Simulation summary

Calculations on celestine (strontium sulfate) (space group #62) with r2SCAN meta-GGA yield a volume of 12.8 Å³ per atom. Experimentally, it has a volume of 12.83 Å³/atom (diffraction).
With r2SCAN meta-GGA, we obtain for Hf4ZnN2 (space group Cmcm) a volume of 14.9 Å³ per atom.
Calculations on monoclinic NbRbSBr4 (space group #5) with r2SCAN+rVV10 yield a volume of 30.7 Å³ per atom.
Calculations on orthorhombic Ag2RuLa5 (space group #55) with r2SCAN meta-GGA yield a volume of 29.9 Å³ per atom.
With r2SCAN+rVV10, we obtain for Cs3ScPu2Te6 (space group C2/m) a volume of 39.1 Å³ per atom.
With r2SCAN meta-GGA, we obtain for tetragonal Rh3Mo2Mg (space group #123) a volume of 14.6 Å³ per atom.
Calculations on monoclinic Ga5MgPt4 (space group #8) with r2SCAN meta-GGA yield a volume of 16.5 Å³ per atom.
Calculations on triclinic Co2La7SrLiO16 (space group #1) with r2SCAN+U yield a volume of 13.4 Å³ per atom.
With WC, we obtain for La2CuZnAl6 (space group P4mm) a volume of 19.5 Å³ per atom.
With r2SCAN+U, we obtain for Ca2Cu(PO4)2 (space group C2/m) a volume of 12.8 Å³ per atom.
With r2SCANh, we obtain for trigonal Be2CaAs2 (space group #164) a volume of 17.6 Å³ per atom.
With r2SCAN meta-GGA, we obtain for tetragonal TlPd2Li (space group #139) a volume of 16.1 Å³ per atom.